DFT results

Tc2O3Cl4 in C2/m; r2SCAN+rVV10; Vzz(Tc) -12.1 ×10²¹ V/m²; EFG asymmetry parameter η at the Tc site 0.51; magnitude of the Tc quadrupole coupling constant 37.8 MHz; highest ν_NQR(Tc) 6.17 MHz
K2PtN4O8Cl2 in P2_1/c; r²SCAN; Vzz(K) -0.98 ×10²¹ V/m²; EFG asymmetry parameter η at the K site 0.78; magnitude of the K quadrupole coupling constant 1.42 MHz; highest ν_NQR(K) 0.781 MHz; Vzz(Cl) 27.8 ×10²¹ V/m²; EFG asymmetry parameter η at the Cl site 0.06
Sc2Y3 in C2/c; r²SCAN; Vzz(Sc) 0.34 ×10²¹ V/m²; EFG asymmetry parameter η at the Sc site 0.58; magnitude of the Sc quadrupole coupling constant 1.78 MHz; highest ν_NQR(Sc) 0.368 MHz
PdIrNi2 in Pmmm; r²SCAN; Vzz(Ni) 1.70 ×10²¹ V/m²; EFG asymmetry parameter η at the Ni site 0.33; magnitude of the Ni quadrupole coupling constant 6.67 MHz; highest ν_NQR(Ni) 3.39 MHz; Vzz(Pd) 1.46 ×10²¹ V/m²
Al2Ga2MgCa in P-3m1; r²SCAN; Vzz(Al) 1.78 ×10²¹ V/m²; EFG asymmetry parameter η at the Al site 0.00; magnitude of the Al quadrupole coupling constant 6.31 MHz; highest ν_NQR(Al) 1.89 MHz
V2TiNa3O6 in C2/m; r2SCAN+U; Vzz(Ti) 2.31 ×10²¹ V/m²; EFG asymmetry parameter η at the Ti site 0.30; magnitude of the Ti quadrupole coupling constant 13.8 MHz; highest ν_NQR(Ti) 2.93 MHz; Vzz(V) -4.17 ×10²¹ V/m²; EFG asymmetry parameter η at the V site 0.03
SrZrO3 in Imma; r²SCAN; Vzz(Sr) -4.84 ×10²¹ V/m²; EFG asymmetry parameter η at the Sr site 0.48; magnitude of the Sr quadrupole coupling constant 35.7 MHz; highest ν_NQR(Sr) 5.84 MHz; Vzz(Zr) -1.89 ×10²¹ V/m²; EFG asymmetry parameter η at the Zr site 0.56; vs measured: SrZrO3 (Pnma): field gradient asymmetry 0.62 (for Sr, by nuclear magnetic resonance), quadrupole coupling 31.2 MHz (for Sr, for ⁸⁷Sr, by nuclear magnetic resonance)
AlPtY2 in P2_1/m; r²SCAN; Vzz(Al) 2.70 ×10²¹ V/m²; EFG asymmetry parameter η at the Al site 0.21; magnitude of the Al quadrupole coupling constant 9.59 MHz; highest ν_NQR(Al) 2.85 MHz
Sc4BiPTe2 in P2/m; r²SCAN; Vzz(Bi) -1.68 ×10²¹ V/m²; EFG asymmetry parameter η at the Bi site 0.21; magnitude of the Bi quadrupole coupling constant 17.1 MHz; highest ν_NQR(Bi) 2.84 MHz; Vzz(P) -0.57 ×10²¹ V/m²; EFG asymmetry parameter η at the P site 0.33
NbTiRaNaO6 in F-43m; r²SCAN; Vzz(Na) 0.00 ×10²¹ V/m²; Vzz(Ra) 0.00 ×10²¹ V/m²; Vzz(Ti) 0.00 ×10²¹ V/m²; Vzz(Nb) 0.00 ×10²¹ V/m²; Vzz(O) 2.38 ×10²¹ V/m²; EFG asymmetry parameter η at the O site 0.03
CeK2Br4Cl2 in C2/m; r2SCAN+rVV10; Vzz(K) -1.10 ×10²¹ V/m²; EFG asymmetry parameter η at the K site 0.18; magnitude of the K quadrupole coupling constant 1.60 MHz; highest ν_NQR(K) 0.803 MHz; Vzz(Ce) -5.57 ×10²¹ V/m²; EFG asymmetry parameter η at the Ce site 0.59
NiN2Se2 in C2/m; r2SCAN+rVV10; Vzz(Ni) 1.32 ×10²¹ V/m²; EFG asymmetry parameter η at the Ni site 0.08; magnitude of the Ni quadrupole coupling constant 5.15 MHz; highest ν_NQR(Ni) 2.58 MHz; Vzz(N) -11.4 ×10²¹ V/m²; EFG asymmetry parameter η at the N site 0.01